formula & space group & case & lab value & theory & remark & result \\
\hline
Cs$_{2}$HgAsBr$_{6}$ & No. 225 & - & - & G0W0@r2SCAN & - & narrowing of the bands at the Fermi level by G0W0 from r2SCAN -1 %; occupied bandwidth by G0W0 from r2SCAN 7.30 eV; quasiparticle weight Z at the Fermi level by G0W0 from r2SCAN 0.679 \\
K2PtCl4F2 & I4/mmm & - & - & r2SCAN & - & energy above hull 35 meV/atom; cohesive energy 3.33 eV/atom; density 3.59 g/cm³; formation energy with spin-orbit coupling -1.743 eV/atom \\
Tl2Cu2SnS4 & Ibam & - & band gap 1.4 eV (powder) & HSEsol & - & calculated least direct gap 1.62 eV; calculated band gap with spin-orbit coupling 0.85 eV; density 6.51 g/cm³; energy above competing phases 19 meV/atom \\
ordered Sn$_{0.8}$Ge$_{0.2}$Te & No. 79 & - & - & LDA & - & volume 29.8 Å³ per atom \\
Mg$_{4}$ZnTa$_{3}$N$_{8}$ & No. 166 & - & - & r2SCAN & - & states at the Fermi level per eV per atom of its element (Zn 3d) 0.005; states at the Fermi level per eV per atom of its element (Ta 5d) 0.58; states at the Fermi level per eV per atom of its element (N 2p) 0.082 \\
Cs$_{3}$NaOs$_{2}$O$_{9}$ & No. 194 & 189Os Mössbauer spectroscopy & - & r2SCAN & - & isomer shift against a source of ¹⁸⁹Ir (Os) -1.87 mm/s \\
Y$_{2}$Cu$_{2}$O$_{2}$SeS & No. 99 & electrons in the conduction band & - & r2SCAN with spin–orbit coupling & - & Seebeck coefficient at 300 K (doping 1e+18 per cm³) -364 μV/K; Seebeck coefficient at 300 K (doping 1e+19 per cm³) -179 μV/K; Seebeck coefficient at 300 K (doping 1e+20 per cm³) -56 μV/K \\
Mg$_{2}$Sc$_{2}$MoWO$_{8}$ & No. 12 & - & - & r2SCAN & not the ground state; doubtful: a reported test of magnetic order or of stability may not show what is said of it & magnetic moment 0.00 μB per atom \\
B1 rubidium hydride & - & Na$_\text{Rb}$ defect & - & HSE06 & - & transition level above valence band (+2/0) 1.49 eV; transition level below conduction band (+2/0) 2.41 eV \\
Ni$_{9}$InGa$_{2}$ & No. 123 & - & - & r2SCAN & - & shear modulus 83.5 GPa; Young's modulus 219 GPa; Poisson ratio 0.31; density 9.33 g/cm³; hydrostatic bulk modulus 192 GPa; universal anisotropy index 1.2 \\
Hf2AlBi3 & P-4m2 & - & - & r2SCAN & - & mean Bader charge (Hf) 1.32 e; mean Bader charge (Al) 0.31 e; mean Bader charge (Bi) -0.98 e \\
La$_{2}$ZnNiS$_{6}$ & No. 7 & - & - & r2SCAN+rVV10 & - & density 4.65 g/cm³; energy above competing phases 86 meV/atom; cohesive energy 4.87 eV/atom \\
Sr$_{2}$MnTiO$_{6}$ & No. 221 & - & - & r2SCAN+U & - & effective density of valence states at 300 K 1.7e+20 per cm³; distance to the next valence band of its spin 0.00 eV; distance to the valence top of the other spin 0.07 eV \\
ordered Ba$_{0.5}$Sr$_{0.5}$Mg & No. 123 & - & - & r2SCAN & - & interband ε2 (0.5 eV) 64; interband ε2 (0.75 eV) 39; interband ε2 (1 eV) 19; interband ε2 (1.25 eV) 11; interband ε2 (1.5 eV) 9.6; interband ε2 (2 eV) 11 \\
HfSnSi$_{2}$O$_{7}$ & No. 5 & - & - & r2SCAN & - & elastic constant (C44) 85.0 GPa; elastic constant (C55) 93.0 GPa; elastic constant (C66) 55.6 GPa; elastic constant (C15) -10.5 GPa; elastic constant (C25) 30.7 GPa; elastic constant (C35) 17.0 GPa \\
PdPtCu$_{4}$Zn$_{6}$ & No. 139 & - & - & PBEsol & - & formation energy -0.25 eV per atom \\